Calculated properties

When Ag4Mo5O17 [P-1] is calculated with HSE06, the energy of formation is -1.51 eV/atom. We ran r2SCAN on GdNi₃ [R-3m] and found that its energy of formation is -0.32 eV/atom. We ran r2SCAN on Y₄SiCBi [Cmcm] and found that its energy of formation is -0.73 eV/atom. When ScZrNi₄Ga₂ [P-6m2] is calculated with r2SCAN, the energy of formation is -0.59 eV/atom. We ran r2SCAN+rVV10 on TlAg₂HfCl₈ [P-1] and found that its energy of formation is -1.35 eV/atom. We ran r2SCAN+rVV10 on Pb₆S₅ [C2/m] and found that its energy of formation is -0.51 eV/atom. We ran r2SCAN on AgRhAsO₆ [P-31c] and found that its energy of formation is -0.77 eV/atom. When Na6HCl5 [C2/m] is calculated with r2SCAN, the energy of formation is -1.77 eV/atom. When Mg₃MoO₆ [R3] is calculated with HSE06, the energy of formation is -2.45 eV/atom. When Ba₃AlSb₃ [Cmce] is calculated with r2SCAN+rVV10, the energy of formation is -1.14 eV/atom. When BeAg2HfS4 [I-42m] is calculated with MS2 (remark: doubtful: it includes the strain energy of another functional's geometry), the energy of formation is -0.76 eV/atom. When CaCd2As2 [P-3m1] is calculated with r2SCAN, the energy of formation is -0.75 eV/atom. When Ca₂Ag₃ZnSn₄ [P-4m2] is calculated with r2SCAN, the energy of formation is -0.31 eV/atom. When trigonal iron thiogallate is calculated with r2SCAN+rVV10, the energy of formation is -0.72 eV/atom. We ran r2SCAN+rVV10 on CsNaCeSe₃ [P2₁/m] and found that its energy of formation is -1.61 eV/atom. When Fr₂SiO₃ [C2/m] is calculated with PBEsol, the energy of formation is -2.26 eV/atom. When L21 Ni₂HfAl is calculated with r2SCAN-L, the energy of formation is -0.61 eV/atom. As measured, it has a formation enthalpy of -232.8 kJ/mol (high-temperature direct synthesis calorimetry). When Y2ZnBi4 [P-4m2] is calculated with r2SCAN+rVV10, the energy of formation is -0.59 eV/atom. When CaCuAl [Pbcm] is calculated with r2SCAN, the energy of formation is -0.27 eV/atom. When ZrTi₂AuO [P4/mmm] is calculated with r2SCAN, the energy of formation is -1.40 eV/atom. We ran r2SCAN on beta-brass (CuZn) [Pm-3m] and found that its energy of formation is -0.11 eV/atom. In the lab, it shows a formation enthalpy of -23.45 kJ/mol (β′, 298 K). When NbRh₂Cu₃Al₂ [P3m1] is calculated with r2SCAN, the energy of formation is -0.30 eV/atom. When Y₃BSe₆ [Cmc2₁] is calculated with r2SCAN+rVV10, the energy of formation is -1.63 eV/atom. We ran MACE-MPA-0 (machine-learned potential) on AgCuAsO₄ [I-4] and found that its energy of formation is -0.92 eV/atom. We ran r2SCAN on B₂Al₂NP₃ [P3m1] and found that its energy of formation is -0.54 eV/atom. When Cs2NaGeAs2 [Ibam] is calculated with r2SCAN+rVV10, the energy of formation is -0.49 eV/atom. When Ca2ScNbO6 [Fm-3m] is calculated with r2SCAN, the energy of formation is -3.28 eV/atom. When Ru2AuAl3 [Cmmm] is calculated with SevenNet-l3i5 (machine-learned potential), the energy of formation is -0.64 eV/atom. We ran HSE06 on NaLaRuH₆ [F-43m] (remark: doubtful: it includes the strain energy of another functional's geometry) and found that its energy of formation is -0.64 eV/atom. We ran HSE06+D3(BJ) on Pt₃TiTeSe₇ [Cm] (remark: doubtful: it includes the strain energy of another functional's geometry) and found that its energy of formation is -0.58 eV/atom. We ran r2SCAN on ZrCo₂Si₂ [I4/mmm] and found that its energy of formation is -0.74 eV/atom. When SrAgScTe₃ [Cmcm] is calculated with r2SCAN+rVV10, the energy of formation is -1.28 eV/atom.